* BeCu2SiSe4 [No. 121], As atom occupying a Se lattice site, 5% As: r²SCAN unit-cell parameter a 5.301 Å, length of lattice vector c 11.22 Å, mean dopant–neighbour distance over the 4 closest atoms 2.298 Å, change in cell volume per atom -0.003 %
* Ta2W5 [No. 166]: r²SCAN unit-cell parameter a 4.519 Å, length of lattice vector c 19.46 Å, crystal density 18.54 g/cm3, average nearest-neighbor distance 2.735 Å
* orthorhombic neodymium gallate: r²SCAN unit-cell parameter a 5.527 Å, cell parameter along the b axis 7.731 Å, length of lattice vector c 5.434 Å [experiment: a = 5.498 Å (295 K, X-ray Bond method, on the paper's own axes)]
* ordered GeS0.25Se0.75 [No. 4], I atom occupying a Se lattice site (site 1 of 3), 1 in 12: r2SCAN+rVV10 unit-cell parameter a 7.483 Å, cell parameter along the b axis 4.555 Å, length of lattice vector c 11.54 Å, mean dopant–neighbour distance over the 3 closest atoms 2.977 Å, change in cell volume per atom 0.881 %
* TiBr4 [Pa-3]: revPBE (remark: it relaxed far from the starting structure) unit-cell parameter a 14.591 Å [experiment: a = 11.27 Å (D1_1 (SnI4 type), diffraction)]
* LiBaB9O15 [No. 167]: HSEsol unit-cell parameter a 10.934 Å, length of lattice vector c 17.033 Å [experiment: a = 10.964, c = 17.033 Å (293 K, diffraction)]
* ordered Cd0.375Hg0.625Se [No. 6], Zn atom occupying a Cd lattice site (site 1 of 3), 1 in 6: r²SCAN unit-cell parameter a 7.512 Å, cell parameter along the b axis 4.338 Å, length of lattice vector c 14.40 Å, mean dopant–neighbour distance over the 4 closest atoms 2.495 Å, change in cell volume per atom -1.448 %
* Mo2SnSe6 [No. 8], -0.8% biaxial strain in the (001) plane: r2SCAN+D3(BJ) unit-cell parameter a 12.85 Å, cell parameter along the b axis 3.394 Å, length of lattice vector c 10.34 Å, crystal density 6.541 g/cm3, average nearest-neighbor distance 2.559 Å, distance from molybdenum to the closest atom in its first coordination shell 2.492 Å
* orthorhombic perovskite strontium stannate [No. 62], Ca atom occupying a Sr lattice site, 1 in 8: r²SCAN unit-cell parameter a 5.726 Å, cell parameter along the b axis 8.066 Å, length of lattice vector c 5.699 Å, mean dopant–neighbour distance over the 8 closest atoms 2.609 Å, change in cell volume per atom -0.720 %
* 8H-zinc sulfide, F atom occupying a S lattice site (site 3 of 4), 4.17% F: r²SCAN unit-cell parameter a 3.804 Å, length of lattice vector c 24.84 Å, mean dopant–neighbour distance over the 4 closest atoms 2.232 Å, change in cell volume per atom -0.655 %
* AcSBr [P4/nmm], -1.2% uniaxial strain along [001]: r²SCAN unit-cell parameter a 5.140 Å, length of lattice vector c 7.251 Å, crystal density 5.877 g/cm3, average nearest-neighbor distance 3.093 Å, distance from sulfur to the closest atom in its first coordination shell 2.966 Å, distance from sulfur to the furthest atom in its first coordination sphere 2.966 Å
* GdNi [No. 63]: BEEF-vdW unit-cell parameter a 3.790 Å, cell parameter along the b axis 10.486 Å, length of lattice vector c 4.261 Å [experiment: a = 3.778, b = 10.365, c = 4.221 Å (diffraction, on the paper's own axes)]
* Mn3ZnS2Te2 [No. 6]: HSE unit-cell parameter a 7.230 Å, cell parameter along the b axis 4.216 Å, length of lattice vector c 13.97 Å, crystal density 4.357 g/cm3, average nearest-neighbor distance 2.481 Å, β angle of the conventional unit cell 100.5 degrees
* W5B21 [No. 176]: MS2 unit-cell parameter a 8.925 Å, length of lattice vector c 6.363 Å
* Sc4IrNi2Zn [No. 166], -1% uniaxial strain along [1-100]: r²SCAN unit-cell parameter a 4.511 Å, length of lattice vector c 22.45 Å, crystal density 6.941 g/cm3, average nearest-neighbor distance 2.746 Å, distance from scandium to the closest atom in its first coordination shell 2.737 Å, distance from scandium to the furthest atom in its first coordination sphere 3.299 Å
* NbMoCr2N2 [No. 99]: r²SCAN unit-cell parameter a 2.982 Å, length of lattice vector c 7.306 Å, crystal density 8.199 g/cm3, average nearest-neighbor distance 2.056 Å, distance from nitrogen to the closest atom in its first coordination shell 1.975 Å, distance from nitrogen to the furthest atom in its first coordination sphere 2.311 Å
* D022 titanium trialuminide, Ru atom occupying an Al lattice site (site 2 of 2), 1 in 27: r²SCAN unit-cell parameter a 3.838 Å, length of lattice vector c 8.458 Å, mean dopant–neighbour distance over the 12 closest atoms 2.755 Å, change in cell volume per atom -0.488 %
* potassium hexaboride (KB6) [No. 221]: GGA-PBEsol unit-cell parameter a 4.200 Å [experiment: a = 4.232 Å (CaB6 type, 300 K, X-ray diffraction)]
* In3Ga2P4As [No. 119]: r²SCAN unit-cell parameter a 4.064 Å, length of lattice vector c 28.98 Å, crystal density 4.738 g/cm3, average nearest-neighbor distance 2.465 Å
* In2Ga2SSe3 [No. 6], -3.6% biaxial strain in the (001) plane: HSE06+D3 unit-cell parameter a 6.435 Å, cell parameter along the b axis 3.687 Å, length of lattice vector c 8.785 Å, crystal density 5.240 g/cm3, average nearest-neighbor distance 2.425 Å, distance from sulfur to the closest atom in its first coordination shell 2.328 Å
* BaZn [No. 221]: r²SCAN unit-cell parameter a 4.076 Å, crystal density 4.972 g/cm3, average nearest-neighbor distance 3.530 Å, smallest interatomic separation 3.530 Å [experiment: a = 4.09 Å (CsCl type)]
* BaVCoP2 [I-4m2], at 3 GPa: r²SCAN unit-cell parameter a 3.822 Å, length of lattice vector c 12.74 Å, crystal density 5.515 g/cm3, average nearest-neighbor distance 2.499 Å, distance from barium to the closest atom in its first coordination shell 3.311 Å, distance from barium to the furthest atom in its first coordination sphere 3.822 Å
* BeCu2SnS4 [No. 121], P atom occupying a S lattice site, 1 in 16: r²SCAN unit-cell parameter a 5.225 Å, length of lattice vector c 10.76 Å, mean dopant–neighbour distance over the 4 closest atoms 2.262 Å, change in cell volume per atom 0.228 %
* monoclinic zirconia: BLYP unit-cell parameter a 5.245 Å, cell parameter along the b axis 5.272 Å, length of lattice vector c 5.450 Å, ∠(a, c) 99.60 degrees [experiment: a = 5.148, b = 5.203, c = 5.316 Å (on the paper's own axes)]